We ran r2SCAN on MoRe3C2 (P-6m2) and found that its magnetic moment per atom is 0.00 μ_B/atom. We ran r2SCAN on YSc₃O₆ (Ia3̄, cubic) and found that its magnetic moment per atom is 0.00 μ_B/atom. We ran r2SCAN on VMo2NiP4 (P-3m1) and found that its magnetic moment per atom is 0.00 μ_B/atom. When BaFeO₃ (Cmcm, orthorhombic) is calculated with r2SCAN+U, the magnetic moment per atom is 0.00 μ_B/atom. In the lab, BaFeO3 (cubic perovskite, Pm-3m) shows a saturation moment per atom of 0.7 μB (powder, in a saturating field, magnetisation).